Simulation summary

formula; space group; system; functional; volume [Å³/atom]; lab value
IrNi3Ta2; R-3m; -; r2SCAN; 13; -
Ag2As3Au2O8P; Pm; -; r²SCAN+D3(BJ); 15; -
magnesium iron hydride (Mg2FeH6); Fm-3m; P = 10 GPa; r2SCAN; 6; Mg2FeH6 (Fm-3m) at ambient pressure: volume 7.38 Å³/atom (diffraction)
tin(IV) selenite (Sn(SeO3)2); R3; -; r²SCAN+rVV10; 14; -